Calculated properties

Q: What does r2SCAN give for pyrite-type PtBi2 in Pa-3?
A: The electron-phonon coupling strength is 0.23, the Σλ_ν/λ for the three lowest phonon branches (ν = 1–3) is 19 %, the superconducting transition temperature is 0.00 K, the anisotropic Tc is 0.00 K, the Sommerfeld constant γ including the electron-phonon factor (1 + λ) is 2.4 mJ/(K² mol of formula units) and the D(EF) including both spins is 0.28 per eV per atom.
When PtBi2 (Pa-3) is measured, the superconducting temperature is 0.15 K (β) and the Sommerfeld coefficient is 2.001 mJ/(mol K²) (by relaxation calorimetry, on a single crystal).